Simulation summary

formula	symmetry	system	method	remark	result	expt.
NiAlAsSe	No. 164	-	r2SCAN+rVV10	-	formation energy -0.4 eV per atom	-
Ba4SnF10	I4/m	holes	r2SCAN with spin–orbit coupling	The holes are so heavy that they may hop rather than move in bands, which the calculation assumes	Seebeck coefficient at 600 K (doping 1e+18 per cm³) 767 μV/K; Seebeck coefficient at 600 K (doping 1e+19 per cm³) 568 μV/K; Seebeck coefficient at 600 K (doping 1e+20 per cm³) 369 μV/K; Seebeck coefficient at 600 K (doping 1e+21 per cm³) 161 μV/K	-
K2O(111)/Ag5SbS4(010) interface	-	-	r2SCAN+rVV10	-	work of separation 0.36 J/m²; shortest distance across 3.11 Å; interface dipole -2.84 eV	-
Ni2ZrGe	No. 62	-	r²SCAN	-	net magnetic moment 0.0 μB per atom	-
GeAsSe	No. 12	Ge vacancy (VGe)	r2SCAN+rVV10 with HSE06 band edges	-	zero phonon line (hole capture at charge -2) 0.89 eV; relaxation energy (hole capture at charge -2) 0.18 eV; mean phonon energy (hole capture at charge -2) 12 meV; lower bound on the Huang Rhys factor (hole capture at charge -2) 15.3; classical barrier to nonradiative capture (hole capture at charge -2) 0.68 eV; emission peak if radiative (hole capture at charge -2) 0.71 eV	-
LiClO4	Pnma	-	r²SCAN	-	formation energy -0.6 eV per atom	formation enthalpy -91 kcal/mol (298 K)
Sn2(SO4)3	P-1	-	HSE06	-	computed least direct gap 4.85 eV; computed band gap with spin-orbit coupling 4.67 eV; computed least direct gap with spin-orbit coupling 4.85 eV	-
Au4Zn3Al	No. 139	-	r²SCAN	metallic, and in good metals electrons carry most of the heat	bulk over shear modulus 6.00; longitudinal sound speed 3.54 km/s; transverse sound speed 1.31 km/s; mean sound speed 1.48 km/s; Debye temperature 176 K; minimum lattice thermal conductivity 0.55 W/(m K)	-
rubidium-intercalated graphite (RbC8)	-	-	HSE06 with spin–orbit coupling	-	undoped Seebeck coefficient with scattering by density of states (300 K) 6 μV/K; undoped Seebeck coefficient with scattering by density of states (600 K) 2 μV/K	-
MgZn2Cr3O8	No. 166	-	r2SCAN+U	metallic, and in good metals electrons carry most of the heat	bulk over shear modulus 2.24; longitudinal sound speed 7.72 km/s; transverse sound speed 4.08 km/s; mean sound speed 4.56 km/s; Debye temperature 625 K; minimum lattice thermal conductivity 1.9 W/(m K)	-
AgAlS2	No. 33	-	PET-MAD-S 1.6 (machine-learned potential)	-	volume 21 Å³ per atom	AgAlS2 (P3m1): volume 18.14 Å³/atom (diffraction)
Fe3Rh4Ge	No. 123	-	r²SCAN	-	electrons per atom (filled shells, Fe 3d) 6.4; band centre from the Fermi level (filled shells, Fe 3d) -3.98 eV; electrons per atom (filled shells, Rh 4d) 8.4; band centre from the Fermi level (filled shells, Rh 4d) -3.16 eV; electrons per atom (filled shells, Ge 4s) 1.4; band centre from the Fermi level (filled shells, Ge 4s) -10.17 eV	-
CaCu8As4	No. 87	-	r²SCAN	-	nearest neighbours (Cu–As) 2.44 Å; nearest neighbours (Cu–Cu) 2.45 Å; nearest neighbours (Ca–As) 3.21 Å	-
Sn(SeO3)2	No. 14	O-site N (NO), site 4e at 0.35 0.65 0.58, in the growth that favours it most	r2SCAN with HSE06 band edges	-	formation energy with Fermi level in mid gap 3.98 eV	-
Dy3Co3Zn	Cmcm	(021) surface	r²SCAN	on (021), with the saddle 0.38 eV below the gas	barrier to splitting gaseous NH3 in r2SCAN 0.00 eV	-
glassy Ni0.63Ti0.21P0.16	-	-	r²SCAN	a learned potential made the glass	harmonic heat capacity (500 K) 0.463 J/(g K); harmonic heat capacity (600 K) 0.468 J/(g K)	-